Computed values

PbC$_{4}$O$_{4}$ (I4$_{1}$/amd), neutral C vacancy (2-fold site), 36-atom supercell, referenced to the pure elements by DFT (LDA) (remark: doubtful: it includes the strain energy of another functional's geometry) => E$_{f}$ 1.56 eV
CsCl-type KCl by r²SCAN+rVV10 and r²SCAN => strongest infrared line wavenumber 132 cm⁻¹, I$_{IR}$ of the strongest band 216 km/mol, combined IR intensity of all vibrational modes 216 km/mol, highest polar LO phonon frequency 212 cm⁻¹ [lab value: KCl (Fm-3m): zone-centre LO phonon 211 cm⁻¹]
Fm-3m Rh$_{2}$P(100) deposited on Fm-3m NaCl(100), lattice match 2 by r²SCAN+rVV10 => shortest nearest-neighbor distance across the interface 2.56 Å, interface dipole 2.03 eV
ScSb$_{3}$Te$_{6}$ (R-3m), Te vacancy, direct coordinates 0 0 0.21, Wyckoff symbol 6c by r²SCAN+rVV10 with HSE06 band edges (remark: further charges may be stable) => (2+/0) charge transition level above the VBM 0.57 eV, (2+/0) charge transition level below the CBM 0.41 eV
Cd$_{2}$SnGeP$_{4}$ (I-4) by DFT-r2SCAN => stiffness coefficient c$_{16}$ 0.4 GPa
δ-GaSe (P6$_{3}$mc) by r²SCAN+rVV10 => average Bader volume of Ga 17.2 Å^3, average Bader volume of Se 31.9 Å^3
Ir$_{5}$Co (Amm2), parallel magnetic moments by DFT-r2SCAN => electronic density of states near the Fermi level (within about 0.4 eV) 1.076 states/eV per atom, spin polarization P close to the Fermi level 3.52 %, largest local magnetic moment (spin contribution) 2.005 μB
Ca3Au (P21/m) by DFT-r2SCAN => real part of the dielectric constant at a wavelength of 633 nm -9.6, imaginary part of the relative permittivity at 633 nm 8.2
α-CsPbBr$_{3}$ by DFT-PBEsol => G$_{VRH}$ 8.71 GPa, isotropic Young's modulus in the Voigt–Reuss–Hill (VRH) scheme 23.00 GPa, energy difference ΔE with respect to the Pnma phase 21.06 meV per atom, Poisson's ratio from the Hill-averaged bulk and shear moduli 0.321, polycrystalline longitudinal sound velocity 2.631 km s⁻¹ [lab value: CsPbBr3 (Pnma): Young's modulus 15.8 GPa]
diamond cubic Si (Fd-3m), pair made of substitutional Ag and the H interstitial by DFT-HSE06 => μ$_{spin}$(q = +1) 1 μB, μ$_{spin}$(q = -1) 1 μB
SiO$_{2}$ (P6$_{3}$22), uniaxial [0001] strain of +1.6% by DFT-r2SCAN (remark: without LO-TO splitting) => highest Γ-point phonon frequency 1232 cm⁻¹ [lab value: unstrained SiO2 (P42/mnm): highest zone-centre phonon 966.2 cm⁻¹ (Raman)]
BiTeO$_{4}$ (C2), Te vacancy, direct coordinates 0.23 0.63 0.64, Wyckoff symbol 4c by r²SCAN with HSE06 band edges (remark: further charges may be stable) => ZPL (h⁺ capture at q = -2) 1.98 eV, Franck-Condon shift d$_{FC}$ for capture of a hole by a center of charge -2 1.03 eV, average phonon energy ⟨ħω⟩ for hole trapping at a defect of charge -2 49 meV, Huang–Rhys factor (lower bound) for hole capture in the -2 charge state 21.1, classical NMP hole-capture barrier (initial charge state -2) 0.22 eV, peak emission energy E$_{em}$ for hole capture at charge -2 (if radiative) 0.95 eV
Zr4Te3Se (C2) by PET-OMat-S (machine-learned potential) => lowest zone-centre optic mode frequency (negative when imaginary) 88.73 cm⁻¹
Mg$_{12}$InGa$_{6}$ (R-3) by DFT-r2SCAN => zz component of the Ga electric-field-gradient tensor in its principal axis system 3.06 ×10²¹ V/m², asymmetry parameter of the electric field gradient at Ga 0.74, Ga quadrupolar coupling constant C$_{Q}$ (absolute value) 12.6 MHz, highest-frequency Ga NQR line 6.88 MHz
IrSe$_{2}$ (Pnma) by DFT-r2SCAN => bulk modulus divided by modulus of rigidity 1.84, compressional wave velocity 4.54 km s⁻¹, speed of sound (transverse waves) 2.55 km s⁻¹, Debye-averaged speed of sound 2.84 km s⁻¹, Θ$_{D}$ 312 K, κ$_{L}$,min 0.73 W/m-K
BaYMgNbO$_{6}$ (P1) by DFT-r2SCAN (remark: signs depend on the cell's orientation) => d21 coefficient -1.7 pC/N, d22 coefficient 5.1 pC/N, d23 coefficient 0.1 pC/N, d24 coefficient -5.1 pC/N, d25 coefficient -2.7 pC/N, d26 coefficient 1.9 pC/N